Computed values

Q: What does DFT-PBEsol give for bcc potassium metal (K) (remark: doubtful)?
A: The coefficient of linear expansion at 300 K averaged over the three principal axes is 62.98 ×10⁻⁶ K⁻¹, the Grüneisen constant γ at 300 K is 1.191, the molar heat capacity at constant pressure and 300 K is 27.05 J/(mol K) and the absolute entropy at 298.15 K is 62.08 J/(mol K).
When it is measured, the linear thermal expansion coefficient is 83 10⁻⁶/K, the Grüneisen parameter is 1.34 (298 K, from thermal expansion data), the heat capacity is 7.1 cal/(mol K) (293 K, constant pressure) and the standard entropy is 64.18 J/(mol K) (298.15 K).

Task: estimate the PET-OMAD-S (machine-learned potential) result for rock-salt cesium fluoride (CsF) in Fm-3m (under an applied pressure of 1 GPa).
Answer: coefficient of linear expansion at 300 K averaged over the three principal axes 28.88 ×10⁻⁶ K⁻¹, Grüneisen constant γ at 300 K 1.622, molar heat capacity at constant pressure and 300 K 50.50 J/(mol K) and absolute entropy at 298.15 K 90.98 J/(mol K)
In the lab, CsF (Fm-3m) at ambient pressure shows a linear thermal expansion coefficient of 31.7 10⁻⁶/K, a heat capacity of 12.1 cal/(mol K) (298 K) and a standard entropy of 92.8 J/(mol K) (298.15 K, evaluated compilation). In the lab, CsF (NaCl structure, Fm-3m) at ambient pressure shows a Grüneisen parameter of 1.49 (298 K, thermal expansion data).

Task: estimate the PET-OMAD-S (machine-learned potential) result for B2 ScCd in Pm-3m.
Answer: coefficient of linear expansion at 300 K averaged over the three principal axes 13.97 ×10⁻⁶ K⁻¹, Grüneisen constant γ at 300 K 1.549, molar heat capacity at constant pressure and 300 K 49.00 J/(mol K) and absolute entropy at 298.15 K 79.48 J/(mol K)

Task: estimate the PET-OMAD-S (machine-learned potential) result for ZrNb₃C₄ in Pm-3m.
Answer: coefficient of linear expansion at 300 K averaged over the three principal axes 6.545 ×10⁻⁶ K⁻¹, Grüneisen constant γ at 300 K 1.878, molar heat capacity at constant pressure and 300 K 151.20 J/(mol K) and absolute entropy at 298.15 K 145.44 J/(mol K)

Q: What does PET-OMAD-S (machine-learned potential) give for rock-salt sodium bromide (NaBr)?
A: The coefficient of linear expansion at 300 K averaged over the three principal axes is 40.69 ×10⁻⁶ K⁻¹, the Grüneisen constant γ at 300 K is 1.658, the molar heat capacity at constant pressure and 300 K is 51.56 J/(mol K) and the absolute entropy at 298.15 K is 86.70 J/(mol K).
In experiments on it, the linear thermal expansion coefficient is 42.52 10⁻⁶/K (cubic, X-ray lattice constants), the Grüneisen parameter is 1.55 (NaCl structure, high-temperature limit), the heat capacity is 51.4 J/(mol K) (298.15 K, evaluated compilation) and the standard entropy is 20.1 cal/(mol K) (298 K, heat capacity integration).

Task: estimate the DFT-PBEsol result for B2 SiRu.
Answer: coefficient of linear expansion at 300 K averaged over the three principal axes 7.869 ×10⁻⁶ K⁻¹, Grüneisen constant γ at 300 K 2.203, molar heat capacity at constant pressure and 300 K 44.76 J/(mol K) and absolute entropy at 298.15 K 46.62 J/(mol K)

Q: What does DFT-PBEsol give for zinc-blende GaN in F-43m?
A: The coefficient of linear expansion at 300 K averaged over the three principal axes is 3.858 ×10⁻⁶ K⁻¹, the Grüneisen constant γ at 300 K is 0.840, the molar heat capacity at constant pressure and 300 K is 35.60 J/(mol K) and the absolute entropy at 298.15 K is 32.90 J/(mol K).
When GaN (P63mc) is measured, the heat capacity is 35.4 J/(mol K) (single crystal, 298 K, DSC) and the standard entropy is 36.4 J/(mol K) (at 298 K, by low-temperature heat-capacity calorimetry). When GaN (hexagonal, P63mc) is measured, the linear thermal expansion coefficient is 5.59 10⁻⁶/K (used for in-plane mismatch).

Task: estimate the DFT-PBEsol result for HfZrN₂ in P4/mmm.
Answer: coefficient of linear expansion at 300 K averaged over the three principal axes 6.118 ×10⁻⁶ K⁻¹, Grüneisen constant γ at 300 K 1.807, molar heat capacity at constant pressure and 300 K 80.08 J/(mol K) and absolute entropy at 298.15 K 81.72 J/(mol K)

Q: What does PET-OMAD-S (machine-learned potential) give for Ga3BP4 in P-43m?
A: The coefficient of linear expansion at 300 K averaged over the three principal axes is 4.210 ×10⁻⁶ K⁻¹, the Grüneisen constant γ at 300 K is 0.620, the molar heat capacity at constant pressure and 300 K is 166.24 J/(mol K) and the absolute entropy at 298.15 K is 186.24 J/(mol K).

Q: What does PET-OMAD-S (machine-learned potential) give for rock-salt rubidium bromide (RbBr) in Fm-3m?
A: The coefficient of linear expansion at 300 K averaged over the three principal axes is 43.18 ×10⁻⁶ K⁻¹, the Grüneisen constant γ at 300 K is 1.657, the molar heat capacity at constant pressure and 300 K is 52.60 J/(mol K) and the absolute entropy at 298.15 K is 108.78 J/(mol K).
Measurements on RbBr (Fm-3m) find a linear thermal expansion coefficient of 37.5 10⁻⁶/K (295 K), a Grüneisen parameter of 1.47 (300 K), a heat capacity of 52.84 J/(mol K) (298 K) and a standard entropy of 108.3 J/(mol K) (298.2 K, heat capacity integration).

Q: What does PET-OMAD-S (machine-learned potential) give for ZrTi3C4 in Pm-3m?
A: The coefficient of linear expansion at 300 K averaged over the three principal axes is 5.196 ×10⁻⁶ K⁻¹, the Grüneisen constant γ at 300 K is 1.262, the molar heat capacity at constant pressure and 300 K is 146.72 J/(mol K) and the absolute entropy at 298.15 K is 118.40 J/(mol K).

Q: What does DFT-PBEsol give for scheelite-type BaWO4 in I41/a?
A: The coefficient of linear expansion at 300 K averaged over the three principal axes is 11.99 ×10⁻⁶ K⁻¹, the Grüneisen constant γ at 300 K is 1.143, the molar heat capacity at constant pressure and 300 K is 118.20 J/(mol K) and the absolute entropy at 298.15 K is 156.06 J/(mol K).
Experiment gives it a linear thermal expansion coefficient of 23 10⁻⁶/K (tetragonal, along c), a heat capacity of 133.8 J/(mol K) (298 K) and a standard entropy of 152 J/(mol K) (tetragonal).